InPdBa (space group P-6m2) by DFT (PBEsol) → lowest optical phonon at the zone centre (negative if imaginary) 57.42 cm⁻¹
InScO$_{3}$ (space group R-3), substitutional Mg on the Sc site by HSE06 hybrid DFT → transition level above valence band (0/-1) 0.72 eV, transition level below conduction band (0/-1) 4.16 eV
CaOHCl(10-10) (space group P6$_{3}$mc), terminated by a half layer of O$_{2}$H$_{2}$, with CaCl beneath, from the bulk band edges by r2SCAN meta-GGA → surface electron affinity 1.6 eV
AgPtO2 (space group P2/m) by r2SCAN meta-GGA → shear modulus 36.7 GPa, Young's modulus 101 GPa, Poisson ratio 0.38, density 10.2 g/cm³, hydrostatic bulk modulus 139 GPa, universal anisotropy index 2.6
MoN2 (space group P-6m2) by HSE06 hybrid DFT → calculated least direct gap 1.81 eV, density 7.42 g/cm³, energy above competing phases 57 meV/atom
In$_{8}$Ni$_{7}$Nd$_{4}$ (space group Cmmm) by r2SCAN meta-GGA → electrons per atom (filled shells, In 5p) 2.2, band centre from the Fermi level (filled shells, In 5p) -2.82 eV
WC-type ZrSe (space group P-6m2) by r2SCAN meta-GGA → elastic constant C33 250.0 GPa, elastic constant C44 121.5 GPa, Poisson's ratio (Hill average) 0.243, longitudinal speed of sound in a polycrystal 5.729 km/s, transverse speed of sound in a polycrystal 3.340 km/s, elastic Debye temperature 405.4 K
2H-AlN, +1% uniaxial deformation along [0001], cell otherwise fixed by MEAM (force field) → energy relative to the unstrained cell 1.157 meV/atom, uniaxial stress, positive in tension 3.540 GPa
K$_{8}$At$_{5}$Br$_{3}$ (space group R-3m), substitutional Se on the Br site, at the defect's most favorable μ limit by r²SCAN+rVV10 with HSE06 band edges (remark: further charges may be stable) → formation energy with Fermi level at valence band top (charge 0) 1.00 eV, formation energy with Fermi level at valence band top (charge -1) 2.70 eV
Ga$_{3}$In$_{5}$Tl$_{3}$AuCs$_{8}$ (space group R3c) by r²SCAN+rVV10 → shear modulus 8 GPa, Young's modulus 21 GPa
AgCdZr$_{6}$ (space group Pm-3) by DFT-LDA → density of states within about 0.2 eV of the Fermi level 1.109 states/eV per atom
Ni$_{5}$MgSc$_{4}$ (space group P4/mmm) by r2SCAN meta-GGA → elastic constant (C11) 167 GPa, elastic constant (C12) 85.6 GPa, elastic constant (C13) 79.9 GPa, elastic constant (C33) 169 GPa, elastic constant (C44) 51.4 GPa, elastic constant (C66) 58.5 GPa
Al$_{3}$GaP$_{4}$ (space group P-43m), interstitial P by HSE06 hybrid DFT (remark: further charges may be stable) → transition level above valence band (+3/+1) 0.13 eV, transition level below conduction band (+3/+1) 2.18 eV, transition level above valence band (+1/-1) 1.35 eV, transition level below conduction band (+1/-1) 0.97 eV
Zr2Pt2Te3Se5 (space group Pm), +1.6% uniaxial strain along [010] by HSE06 hybrid DFT → density of states within about 0.4 eV of the Fermi level 0.109 states/eV per atom
TaSc$_{2}$N$_{3}$ (space group Pnma) by r2SCAN meta-GGA → density 7.95 g/cm³, energy above competing phases 85 meV/atom, cohesive energy 6.95 eV/atom, states at Fermi level 0.25 per eV per atom
KNa4BiO5 (space group C2/m) by r2SCAN meta-GGA → electron effective mass 0.45 electron masses
Ni$_{15}$FeV$_{4}$ (space group P4/mmm) by r2SCAN meta-GGA → mean Bader charge (V) 1.15 e, mean Bader charge (Fe) 0.55 e, mean Bader charge (Ni) -0.34 e
Sc2V4O9 (space group P2/c), (001) surface, ending in V over 3 O and Sc by r²SCAN+U → moment within spheres of topmost atoms (V) 1.27 μB
NbSeTe (space group R3m) by DFT-LDA → formation energy -0.7 eV per atom
non-crystalline S$_{0.73}$As$_{0.19}$Te$_{0.08}$ by r²SCAN+rVV10 (remark: a learned potential made the glass) → density 2.90 g/cm³
Zn$_{3}$CdSe$_{4}$ (space group R3m) by GW (G0W0 from r²SCAN) → calculated smallest direct gap 2.001 eV; vs expt.: Zn3CdSe4 (alloy, F-43m): band gap 2.46 eV (film, 15 K, photoluminescence)
ErDySm$_{2}$N$_{4}$ (space group P2/m) by r2SCAN meta-GGA (remark: 4f levels left out) → energy above hull 16 meV/atom, density 9.37 g/cm³
RhKO$_{2}$ (space group P6$_{3}$/mmc) by DFT (PBEsol) → elastic constant C13 70.35 GPa, elastic constant C33 178.8 GPa, elastic constant C44 55.16 GPa, Poisson's ratio (Hill average) 0.269, longitudinal speed of sound in a polycrystal 6.144 km/s, transverse speed of sound in a polycrystal 3.454 km/s
ZnSrO$_{2}$ (space group P3$_{1}$21) by HSE06 hybrid DFT → calculated band gap 3.9 eV; vs expt.: ZnSrO2 (Pnma): band gap 3.95 eV (nanostructure, optical absorption edge)
BaTa2O6 (space group Pbam) by r2SCAN meta-GGA → isochoric specific heat at 298 K 0.292 J/(g K)
Pt$_{5}$MnAs (space group P4/mmm) by r2SCAN meta-GGA → volume 16 Å³ per atom
Pt$_{8}$Mg (space group I4/mmm) by r2SCAN meta-GGA → elastic constant (C11) 375 GPa, elastic constant (C12) 155 GPa, elastic constant (C13) 201 GPa, elastic constant (C33) 327 GPa, elastic constant (C44) 107 GPa, elastic constant (C66) 66.6 GPa
HfOS (space group P213), -3% uniaxial strain along [001] by DFT (PBEsol) → energy relative to the unstrained cell 6.568 meV/atom, uniaxial stress, positive in tension -4.557 GPa
ZnIrMg (space group Amm2) by PET-OMat-S (machine-learned potential) → bulk modulus 126 GPa
NiF$_{2}$ (space group Pbcn) by r²SCAN+U → calculated least direct gap 4.98 eV; vs expt.: NiF2 (P42/mnm): band gap 9.0 eV
ZnMgO$_{2}$ (space group R-3m) by ensemble Monte Carlo (on r²SCAN's valleys corrected by HSE06) → electron mobility along the field by Monte Carlo 240 cm²/(V s), mean energy of electrons at 300 kV/cm 0.104 eV, mean velocity of electrons over their first 50 nm at 300 kV/cm 1.79 10⁷ cm/s, drift velocity of electrons at 300 kV/cm 1.87 10⁷ cm/s
ZnAgLaAs$_{2}$ (space group P3m1) by r2SCAN meta-GGA → electron effective mass 0.33 electron masses